Values from experiment

[experimental] ZrB4H16 (P-43m, Z = 1, 100 K, diffraction): unit cell volume = 199 Å³
[experimental] WB2 (W2B5 type, P63/mmc, Z = 4, arc-melted, X-ray powder diffraction): unit cell volume = 107.1 Å³
[experimental] Na4SnO4 (P-1, 18 atoms per cell, 293 K, diffraction): unit cell volume = 271 Å³
[experimental] CeTl (B2, Pm-3m, Z = 1): unit cell volume = 59.32 Å³